Task: estimate the DFT (r2SCAN) result for tetragonal BaLa2MnS5 (I4/mcm, #140).
Answer: Neel temperature 67 K, mean field temperature 93 K, Curie Weiss temperature -91 K, magnon bandwidth 9.9 meV, fastest magnon speed 7.3 km/s and slowest magnon speed 4.4 km/s
Measurements on it find a Néel temperature of 58.5 K (by magnetic susceptibility and specific heat, on a polycrystal).

Q: What does r2SCAN+U give for fresnoite-type Na2VO(P2O7)?
A: The Neel temperature is 1.3 K, the mean field temperature is 2.9 K, the Curie Weiss temperature is -3.5 K, the magnon bandwidth is 1.5 meV, the fastest magnon speed is 0.94 km/s and the slowest magnon speed is 0.07 km/s.

Task: estimate the r2SCAN+U result for wolframite nickel(II) tungstate.
Answer: Neel temperature 31 K, mean field temperature 43 K, Curie Weiss temperature -17 K, magnon bandwidth 17 meV, fastest magnon speed 5.9 km/s and slowest magnon speed 1.5 km/s
Experimentally, it has a Néel temperature of 67 K (wolframite) and a Curie-Weiss temperature of -106 K (along a, by magnetic susceptibility, on a single crystal).

Task: estimate the r2SCAN+U+rVV10 result for Cs3SrMn2Br9 (P-3m1).
Answer: Neel temperature 22 K, mean field temperature 47 K, Curie Weiss temperature -55 K, magnon bandwidth 4.7 meV, fastest magnon speed 2.3 km/s and slowest magnon speed 1.2 km/s

Q: What does r2SCAN+rVV10 give for monoclinic IrH2Cl6 (C2/c, #15)?
A: The Neel temperature is 5.0 K, the mean field temperature is 8.9 K, the Curie Weiss temperature is -8.9 K, the magnon bandwidth is 4.6 meV, the fastest magnon speed is 2.4 km/s and the slowest magnon speed is 1.6 km/s.

Q: What does r2SCAN+U give for triclinic Cr(SO4)F (P-1, #2)?
A: The Neel temperature is 16 K, the mean field temperature is 22 K, the Curie Weiss temperature is 5.1 K, the magnon bandwidth is 5.4 meV, the fastest magnon speed is 1.3 km/s and the slowest magnon speed is 0.68 km/s.

Task: estimate the r2SCAN+rVV10 result for tetragonal BaLa2MnSe5 (I4/mcm, #140).
Answer: Neel temperature 62 K, mean field temperature 89 K, Curie Weiss temperature -89 K, magnon bandwidth 9.2 meV, fastest magnon speed 7.2 km/s and slowest magnon speed 4.0 km/s

Q: What does r2SCAN+U give for triclinic CaCrP2O7 (P-1, #2)?
A: The Neel temperature is 4.1 K, the mean field temperature is 85 K, the Curie Weiss temperature is -80 K, the magnon bandwidth is 4.1 meV, the fastest magnon speed is 1.5 km/s and the slowest magnon speed is 0.67 km/s.

Q: What does DFT (r2SCAN) give for orthorhombic MoCrNiRu (Pmmm, #47)?
A: The Neel temperature is 443 K, the mean field temperature is 543 K and the magnon bandwidth is 383 meV.

Task: estimate the DFT (r2SCAN) result for monoclinic Li4RhGeO6 (C2, #5).
Answer: Neel temperature 29 K, mean field temperature 46 K, Curie Weiss temperature 40 K, magnon bandwidth 45 meV, fastest magnon speed 3.9 km/s and slowest magnon speed 1.0 km/s

Q: What does r2SCAN+U give for CaCrO(AsO4) (C2/c)?
A: The Neel temperature is 34 K, the mean field temperature is 133 K, the Curie Weiss temperature is -121 K, the magnon bandwidth is 24 meV, the fastest magnon speed is 12 km/s and the slowest magnon speed is 1.0 km/s.

Q: What does r2SCAN+U give for tetragonal Ba2CuWO6 (I4/mmm, #139)?
A: The Neel temperature is 37 K, the mean field temperature is 79 K, the Curie Weiss temperature is -79 K, the magnon bandwidth is 41 meV and the fastest magnon speed is 35 km/s.
Measurements on Ba2CuWO6 (I4/m) find a Néel temperature of 28 K (by muon spin rotation, on a powder).

Task: estimate the DFT (r2SCAN) result for monoclinic LaYCo (Cm, #8).
Answer: Neel temperature 249 K, mean field temperature 414 K, Curie Weiss temperature 311 K, magnon bandwidth 302 meV, fastest magnon speed 33 km/s and slowest magnon speed 11 km/s

Task: estimate the DFT (r2SCAN) result for tetragonal ZrVSn (P4/nmm, #129) (remark: The state that began with all its spins parallel has lost its moments, and lies 123 meV per spin above this order in r2SCAN, which is far less than parallel spins do in the model. So its spins don't follow the model, and none of these values can be relied on).
Answer: Neel temperature 764 K, mean field temperature 1430 K, Curie Weiss temperature -2150 K, magnon bandwidth 545 meV and fastest magnon speed 170 km/s

Q: What does DFT (r2SCAN) give for orthorhombic WCrP2 (Imm2, #44)?
A: The Neel temperature is 777 K, the mean field temperature is 1230 K, the Curie Weiss temperature is 938 K, the magnon bandwidth is 692 meV, the fastest magnon speed is 43 km/s and the slowest magnon speed is 32 km/s.

Task: estimate the DFT (r2SCAN) result for orthorhombic SrMnS2 (Cmcm, #63).
Answer: Neel temperature 242 K, mean field temperature 585 K, Curie Weiss temperature -605 K, magnon bandwidth 68 meV, fastest magnon speed 27 km/s and slowest magnon speed 1.6 km/s

Q: What does r2SCAN+U+rVV10 give for monoclinic Cs2VBr4F2 (C2/m, #12)?
A: The Neel temperature is 0.87 K, the mean field temperature is 2.3 K, the Curie Weiss temperature is -1.0 K, the magnon bandwidth is 1.6 meV and the fastest magnon speed is 0.97 km/s.

Task: estimate the r2SCAN+U result for triclinic FeIn2SnO6 (P1, #1).
Answer: Neel temperature 2.6 K, mean field temperature 4.4 K, Curie Weiss temperature -4.9 K, magnon bandwidth 0.63 meV, fastest magnon speed 0.44 km/s and slowest magnon speed 0.07 km/s

Task: estimate the DFT (r2SCAN) result for monoclinic NbP4O12 (C2/c, #15).
Answer: Neel temperature 1.5 K, mean field temperature 2.7 K, Curie Weiss temperature -1.2 K, magnon bandwidth 1.9 meV, fastest magnon speed 0.92 km/s and slowest magnon speed 0.25 km/s

Q: What does r2SCAN+U give for EuAg2SnS4 (I222)?
A: The Neel temperature is 4.7 K, the mean field temperature is 6.1 K, the Curie Weiss temperature is -6.2 K, the magnon bandwidth is 0.47 meV and the fastest magnon speed is 0.27 km/s.

Task: estimate the DFT (r2SCAN) result for trigonal SrRhSbO6 (P312, #149).
Answer: Neel temperature 80 K, mean field temperature 119 K, Curie Weiss temperature 103 K, magnon bandwidth 45 meV, fastest magnon speed 4.5 km/s and slowest magnon speed 1.6 km/s

Q: What does r2SCAN+U+rVV10 give for Cu3(SeO3)2F2 (C2/m)?
A: The Neel temperature is 71 K, the mean field temperature is 176 K, the Curie Weiss temperature is -166 K, the magnon bandwidth is 125 meV, the fastest magnon speed is 28 km/s and the slowest magnon speed is 5.7 km/s.

Q: What does DFT (r2SCAN) give for Sr2PdRhO6 (C2/m)?
A: The Neel temperature is 50 K, the mean field temperature is 66 K, the Curie Weiss temperature is -73 K, the magnon bandwidth is 36 meV, the fastest magnon speed is 27 km/s and the slowest magnon speed is 15 km/s.

Task: estimate the r2SCAN+U result for monoclinic TlCrF4 (C2/c, #15).
Answer: Neel temperature 12 K, mean field temperature 25 K and Curie Weiss temperature -22 K